Calculated properties

1. Ca₂ZnN₂ (space group I4/mmm): HSE06 calculated min. direct gap 1.97 eV [measured: smallest direct gap = 1.9 eV (crystalline Ca2ZnN2, powder)]
2. NaMgBeF₅ (space group C2/c): r2SCAN net spin moment 0.00 μB per atom
3. Na₂SnSe₃ (space group Cc): HSE06 calculated min. direct gap 2.10 eV
4. ScPt₂In (space group R3̄m): r2SCAN volumetric mass density 12.86 g/cm^3, cohesion energy 5.41 eV per atom, N(EF) 0.49 per eV per atom
5. BaEuSi₄ (space group I4̄m2): r2SCAN bulk elastic modulus 57 GPa
6. γ-MoC (space group P-6m2), -0.75% uniaxial strain along [11-20]: PBEsol N(E) within ~0.2 eV of EF 0.207 states/eV per atom, mean Fermi speed 5.765 10⁵ m/s, polarization-averaged intraband plasma energy 4.280 eV, mean ρ0 × λ over crystal directions 16.26 10⁻¹⁶ Ω m², total energy per atom referenced to zero strain 1.054 meV/atom, uniaxial stress (+ tensile, − compressive) -4.371 GPa
7. α-PbO2-type GeO2 (space group Pbcn), (100) surface, 6.5 Å film: PBE+D3(BJ) surface EA 6.24 eV
8. rock-salt SnTe (space group Fm3̄m): r2SCAN+rVV10 volumetric mass density 6.45 g/cm^3, decomposition energy (negative if stable) -39 meV/atom, cohesion energy 3.27 eV per atom [measured: density = 6.5 g/cm³, cohesive energy = 568 kJ/mol (heats of formation)]
9. Pt₂ZnP (space group Pmn2₁): r2SCAN net spin moment 0.00 μB per atom
10. TaSeS (space group P63mc): r2SCAN formation energy per atom -1.06 eV per atom
11. GeBi₂Te₄ (space group R3̄m), at 4 GPa: GFN1-xTB (tight binding) lowest zone-centre optic mode frequency (negative when imaginary) -139.9 cm⁻¹
12. CrI2 (space group C2/m): r2SCAN+rVV10 maximum magnetic moment on an individual atom 3.68 μ_B, volume magnetization μ0M 0.00 T, E(lowest non-FM order) − E(FM) -10 meV per magnetic atom [measured: CrI2 (Cmc21): ordered moment = 2.95 μB (for Cr, 8 K, time-of-flight neutron powder diffraction)]